Simulation summary

[HSE06@PBE] LiBaF3 (space group Pm-3m), +3% [001] uniaxial strain, lateral dimensions fixed: computed bandgap energy = 8.67 eV; vs experiment: unstrained LiBaF3 (Pm-3m): band gap 9.8 eV
[HSE06] BaTiS3 (space group P63mc): computed bandgap energy = 0.63 eV; vs experiment: BaTiS3 (quasi-1D hexagonal, P63cm): band gap 0.35 eV (polarised infrared transmission)
[r2SCAN+rVV10] In7Te10 (space group R32): conduction-band effective mass = 0.88 mₑ
[r2SCAN] VReCo2B2 (space group Pmn21): fraction of incident solar radiation absorbed by a flat surface = 37 %, plasmonic quality factor −ε_1/ε_2 at 450 nm = 0.10, optical reflectivity at a wavelength of 450 nm = 57 %, difference in %R between polarizations (λ = 450 nm) = 10 points
[r2SCAN+D4] PSBr7 (space group C2/m): formation enthalpy = -0.18 eV/atom
[r2SCAN+U] FeO2 (space group P42/mnm): compression modulus = 148 GPa
[PBE] L12 Pt3Sn (space group Pm-3m): mean density of states in a window of roughly ±0.2 eV centred on E_F = 0.299 states/eV per atom, ⟨v_F⟩ = 3.006 10⁵ m/s
[PW91] layered LiRhO2 (remark: without LO-TO splitting): highest phonon wavenumber at q = 0 (without LO–TO splitting) = 485 1/cm
[PBE+D3(BJ)] CdO (space group Fm-3m), +0.75% (111) biaxial strain: softest optical mode frequency at q = 0 (negative if unstable) = 240.6 1/cm
[PBE] K2FeCl6 (space group I4/mmm): calculated density = 2.41 g/cc, decomposition energy (negative if stable) = 22 meV per atom, E_coh = 2.97 eV/atom
[r2SCAN] Bi2WO6 (space group Pca21): calculated density = 9.28 g/cc, decomposition energy (negative if stable) = -44 meV per atom, E_coh = 5.13 eV/atom; vs experiment: density 9.5 g/cm³
[PBEsol] ordered Nb0.5Ta0.5N (space group P-3m1): formation enthalpy = -1.16 eV/atom
[r2SCAN+D3(BJ)] chalcopyrite MgSiAs2 (space group I-42d): computed bandgap energy = 1.53 eV; vs experiment: optical gap 1.83 eV (at an unstated temperature)
[GFN1-xTB (tight binding)] InN, +1.2% uniaxial deformation along [11-20]: average volume per atom = 17.5 Å3/atom; vs experiment: unstrained InN (P63mc): volume 15.39 Å³/atom (diffraction)
[r2SCAN] TaVSi (space group P3m1): formation enthalpy = 0.07 eV/atom
[r2SCAN+U] VP2O7 (space group P1): calculated density = 3.49 g/cc, decomposition energy (negative if stable) = 196 meV per atom
[r2SCAN] rocksalt PbSe (space group Fm-3m), +0.75% (001) biaxial strain: average volume per atom = 29.8 Å3/atom; vs experiment: unstrained PbSe (Fm-3m): volume 28.45 Å³/atom (120 K, diffraction)
[r2SCAN, under hydrostatic pressure] LuGaF6 (space group R-3): bulk modulus under hydrostatic pressure = 10 GPa
[r2SCAN] GeSi2O6 (space group C2): calculated density = 3.21 g/cc, decomposition energy (negative if stable) = 29 meV per atom, E_coh = 5.95 eV/atom
[PBEsol] CdAs2 (space group I4122), -1.6% (001) biaxial strain: softest optical mode frequency at q = 0 (negative if unstable) = 48.81 1/cm
[r2SCAN] BeGa2Se4 (space group I-4): magnetic moment per atom = 0.00 μB per atom
[r2SCAN] TiOsIrGa (space group F-43m): modulus of elasticity in shear = 140 GPa, elastic modulus (E) = 356 GPa
[PBEsol] CsCl-type ZrRu, -3% (001) biaxial strain: softest optical mode frequency at q = 0 (negative if unstable) = 203.0 1/cm, phonon resistivity ρ_ph perpendicular to c at T = 300 K = 6.543 micro-ohm cm, phonon contribution to the c-axis resistivity at 300 K = 7.456 micro-ohm cm, electron-phonon coupling constant λ = 0.219, 300 K electron mean free path = 25.39 nm
[r2SCAN+rVV10] RbAu3Se2 (space group P-3m1) (remark: without LO-TO splitting): highest phonon wavenumber at q = 0 (without LO–TO splitting) = 245 1/cm